First-principles data

We ran r2SCAN shifted to the HSE06 gap+SOC on BaBiSe2F (space group P4/nmm) and found that its long-wavelength refractive index is 4.14, its optical dielectric constant is 17.1, its RI at 589 nm is 2.68, its birefringence in the long-wavelength limit is 1.801, its 589 nm birefringence is 0.079 and its direct absorption onset at α = 1 μm⁻¹ is 0.58 eV. We ran DFT-r2SCAN on half-Heusler MnNiSb (space group F-43m) and found that its occupation n_5p per Sb atom is 3.9 and its Sb 5p-band center vs. E_F (occupied states) is -3.88 eV. We ran DFT-r2SCAN on half-Heusler FeTaSb and found that its elastic stiffness constant C11 is 360 GPa, its elastic stiffness constant C12 is 105 GPa and its elastic stiffness constant C44 is 83.5 GPa. We ran DFT-PBEsol on VIr2Zn (space group P4/mmm) (-1% biaxial strain in the (001) plane) and found that its density of states N(E) averaged over approximately E_F ± 0.2 eV is 0.763 states/eV per atom, its mean carrier speed at the Fermi energy is 4.998 10⁵ m/s, its E_strain is 2.119 meV/atom and its mean in-plane stress σ_∥ (positive = tensile) is -2.660 GPa. We ran DFT-HSE06 on interstitial Ca in amorphous TiO2 (remark: this method failed its lab check; a learned potential made the glass; the carrier often lies away from the defect) and found that its standard deviation of the (+2/+1) charge transition level above the VBM across sites is 0.14 eV and its standard deviation of the (+1/0) charge transition level above the VBM across sites is 0.12 eV. We ran rVV10 on a sheet of NbMo2SSe5 (space group Cm) (2 layers) and found that its energy of cleavage is 0.51 J/m^2. When Zn2SiSe4 (space group I-42m) is calculated with DFT-r2SCAN, the optical dielectric constant is 6.12, the ε_ion is 2.85, the refractive index is 2.47, the linear birefringence is 0.033, the reflectance in the transparent region below the gap is 0.180 and the optical polarizability is 25.3 Å³ per formula unit. We ran r2SCAN+U on WOF3 (space group P212121) (at 300 K) and found that its frequency at 50% cumulative lattice thermal conductivity is 39 cm^-1 and its frequency at 90% cumulative lattice thermal conductivity is 312 cm^-1. We ran RPA@PBEsol on orthorhombic AgNi (space group Pmma) (spin-restricted) (remark: doubtful: it includes the strain energy of another functional's geometry) and found that its energy with respect to the ferromagnetically initialized state is 10.26 meV per Ni atom. When K migration by the interstitial mechanism in ZnSe (zinc-blende, charge +1) is calculated with RPA+ on HSE06's orbitals (remark: this method missed its lab check), the ΔE_m for three-dimensional migration is 0.71 eV. We ran DFT-PBEsol on CaLaPd (space group Cmcm) and found that its volume per atom is 30.2 Å3/atom. We ran r2SCAN+rVV10 on La2Ir3RhGe4 (space group P-4m2) (at 20 GPa) and found that its reflectivity R(λ = 589 nm) is 49.80 %, its k (589 nm) is 2.811, its RI at 193 nm is 1.970 and its k (193 nm) is 1.758. When monoclinic Zn2Si2AsP3 (space group C2) is calculated with DFT-r2SCAN, the crystallographic density D_x is 3.78 g cm⁻³, the energy relative to the most stable decomposition products is 4 meV/atom and the E_coh is 3.53 eV per atom. We ran DFT-r2SCAN on monoclinic BiSrLiS3 (space group P2_1/m) and found that its electron m* (∥ b) is 0.20 m0, its electron m* at 2° relative to the a axis is 0.66 m0 and its electron effective mass at 2° from the normal to the ab plane is 7.1 m0. We ran r2SCAN+rVV10 on the CsBr(110) (Pm-3m)/SrN6(011) (Fddd) interface and found that its work of separation (WoS) is 0.455 J/m^2, its smallest cross-interface atomic separation is 3.11 Å and its interfacial dipole energy is -1.30 eV. When interstitial O in beta-Ga2O3 (space group C2/m) (in the growth that favours it most) is calculated with r2SCAN with HSE06 band edges, the defect formation energy at mid-gap is 3.51 eV. When tetragonal FeLaSiN (space group P4/nmm) is calculated with DFT-r2SCAN, the Re ε_r at 633 nm wavelength is 7.6 and the dielectric loss factor ε″ at 633 nm wavelength is 10. We ran DFT-r2SCAN on the (110) surface of Nb2OsB2 (space group P4/mnc) and found that its surface energy is 3.13 J/m^2. We ran DFT-r2SCAN on rhombohedral WTeO6 (space group R-3) and found that its ion-clamped dielectric constant (r²SCAN) is 5.39. When C9H24CoNP2S (space group P-1) is calculated with r2SCAN+rVV10, the formation energy relative to the convex hull is 123 meV/atom, the E_coh is 3.99 eV per atom and the crystallographic density D_x is 1.45 g cm⁻³. We ran r2SCAN+rVV10 on monoclinic Hf2Te3 (space group P2_1/m) and found that its small-sphere absorption in water over the 400–700 nm range is 12 μm²/μm³ and its small-sphere absorption in water over the 700–1350 nm range is 8.6 μm²/μm³. When chalcopyrite AGSe (structure relaxed at the r²SCAN level) is calculated with PBE0, the theoretical smallest direct gap is 2.01 eV. Measurements on it find a band gap of 1.77 eV (optical transmission edge). When ZrTa6C3S6 (space group C2/m) is calculated with DFT-r2SCAN, the plasma energy is 2.96 eV, the square root of the mean-square Fermi velocity is 3.99 ×10⁵ m/s, the figure of merit ρ_0λ is 24.2 ×10⁻¹⁶ Ω m², the plasma frequency along the direction where it is lowest is 2.05 eV, the ω_p,max is 3.36 eV and the ρ_0λ along the best axis is 19.1 ×10⁻¹⁶ Ω m². When hole carriers in tetragonal BeCd4Se5 (space group I-4) is calculated with r2SCAN+SOC, the 600 K Seebeck coefficient when doped to 1e+18 carriers per cubic centimeter is 623 μV K⁻¹, the 600 K Seebeck coefficient when doped to 1e+19 carriers per cubic centimeter is 425 μV K⁻¹, the 600 K Seebeck coefficient when doped to 1e+20 carriers per cubic centimeter is 236 μV K⁻¹ and the 600 K Seebeck coefficient when doped to 1e+21 carriers per cubic centimeter is 94 μV K⁻¹.